Simulation summary

At the a learned potential, which relaxed it where DFT didn't level, Tc6CoGe in Pmm2 shows a volume, as a learned potential alone relaxes it of 13.63 Å³ per atom, a formation energy, as a learned potential alone relaxes it of -0.034 eV per atom and an energy above rivals, as a learned potential alone relaxes it of 35 meV per atom.
According to DFT-r2SCAN, TbMgNiH4 in P213 has a density of 5.60 g/cm³, an energy above competing phases of 110 meV/atom and a states at Fermi level of 0.29 per eV per atom.
According to r2SCAN+rVV10, antimony incorporated on the tin sublattice (site 1 of 2) in epsilon-Sn2Au (substitution level 1/16) has a density of states within about 0.4 eV of the Fermi level of 0.349 states/eV per atom.
According to DFT-r2SCAN, IrLaH5 in No. 71 has a net moment of 0.00 μB per atom.
According to PET-OMAD-S (machine-learned potential), rock-salt PbSe in Fm-3m (at 2 GPa) (remark: without LO-TO splitting) has a top optical phonon of 68 cm⁻¹. Experiment gives PbSe (NaCl type, Fm-3m) at ambient pressure a zone-centre TO phonon of 44 cm⁻¹ (77 K).
According to DFT-r2SCAN, CuLiSb in No. 186 has a density of 5.91 g/cm³, an energy above competing phases of 43 meV/atom, a cohesive energy of 2.98 eV/atom and a states at Fermi level of 0.55 per eV per atom.
At the PBE+D3(BJ) level, a 2D slab of In3TeSeS in No. 8 (1-layer slab) shows a cleavage energy of 0.28 J/m².
At the PET-OMAD-S (machine-learned potential) level, Ta2ZrC3 in I4/mmm shows a volume of 11.4 Å³ per atom.
According to DFT-r2SCAN, TiNi2Si2 in I4/mmm has a volume of 12.7 Å³ per atom.
According to DFT-r2SCAN, matlockite-type samarium oxide chloride has a density of 6.24 g/cm³ and an energy above competing phases of -173 meV/atom.
According to a learned potential, at 300 K with vibrations, on a structure that the potential relaxed and DFT didn't, Cu2Ge2SiAs4 in No. 119 has a volume at 300 K with vibrations by a learned potential of 20.92 Å³ per atom.
According to PET-OMAD-S (machine-learned potential), rock-salt NaCl in Fm-3m (at 4 GPa) has a bulk modulus of 43 GPa. In experiments on NaCl (rock salt, Fm-3m) at ambient pressure, the bulk modulus is 24 GPa.
According to r2SCAN+U, ZrMnTlF7 in No. 63 has a density of 5.29 g/cm³ and an energy above competing phases of -7 meV/atom.
At the an optimally tuned hybrid level, CaMg2N2 in P-3m1 shows a calculated band gap of 3.62 eV. When it is measured, the band gap is 3.2 eV (trigonal P-3m1, powder, 300 K, diffuse reflectance).
At the DFT-PBEsol level, rock-salt hafnium(III) nitride in No. 225 shows an electrons' mean free path at 300 K of 6.024 nm.
According to HSE06@PBE, Hf3ZrO8 in Pmm2 (+0.8% biaxial strain in the (100) plane) has a calculated smallest direct gap of 6.447 eV.
According to DFT-r2SCAN, BiAgSr in No. 194 has a density of 7.41 g/cm³, an energy above competing phases of -35 meV/atom and a states at Fermi level of 0.01 per eV per atom.
At the PBEsol+DMFT at 600 K with a fixed double counting, paramagnetic level, Rh2NiS4 in No. 227 shows a paramagnet's gap by DMFT of 0.0 eV, a mass enhancement by DMFT of 1.3, an electronic heat capacity coefficient γ by DMFT, per formula unit of 11.1 mJ/(mol K²), a largest instantaneous local moment along one axis by DMFT of 1.21 μB and a paramagnet's largest lasting local moment along one axis by DMFT of 0.2 μB.
According to G0W0 with spin-orbit coupling, Hg2WO4 in C2/c has a calculated band gap of 3.00 eV.
According to DFT-r2SCAN, Ga in Si(001) at −1.6% strain under Al at Δμ = −0.43 eV has a surface energy of 1.41 J/m², a clearing potential of -0.514 eV, a distance to a phase boundary of 0.084 eV and a segregation energy of -1.43 eV.
At the r2SCAN, averaged at 300 K level, ZrCdTl2S4 in No. 15 shows a mean hole mass of 0.36 mₑ.
According to DFT-HSE06, NaGaBr2Cl2 in Cmcm has a calculated least direct gap of 5.21 eV.
According to DFT-r2SCAN, Rb2SrO4Ne in No. 122 has a net moment of 0.00 μB per atom.
At the DFT-r2SCAN level, LiTbW2O8 in P2 shows a density of 7.38 g/cm³ and an energy above competing phases of 18 meV/atom.
At the DFT-r2SCAN level, Ag2Cs4F11 in No. 99 shows a density of 4.33 g/cm³ and a cohesive energy of 3.14 eV/atom.
According to DFT (LDA), O3-sodium cobalt oxide (remark: doubtful: it includes the strain energy of another functional's geometry) has an energy of formation of -1.64 eV per atom.
At the DFT-r2SCAN level, TlLiCs2F6 in No. 225 shows an electronic permittivity of 2.50, a lowest optical vibration at Γ of 81 cm⁻¹ and a highest vibration at Γ, with the longitudinal shift of 431 cm⁻¹.
At the optB86b-vdW level, ilmenite-type SnTiO3 in No. 148 shows a net moment of 0.00 μB per atom.
According to DFT-HSE06, PtPbO3 in No. 173 has a calculated least direct gap of 3.27 eV and a density of 9.22 g/cm³.
According to DFT-r2SCAN, BeSmHS2 in No. 186 (remark: 4f moments left out) has a net moment of 0.00 μB per atom.
At the DFT-r2SCAN level, Ga2NiPa in No. 63 shows a density of 10.44 g/cm³, an energy above competing phases of 76 meV/atom, a cohesive energy of 4.61 eV/atom and a states at Fermi level of 0.88 per eV per atom.
According to DFT-PBE, L21 GaNbCo2 has a density of 8.80 g/cm³, an energy above competing phases of -69 meV/atom, a cohesive energy of 5.24 eV/atom and a states at Fermi level of 0.24 per eV per atom.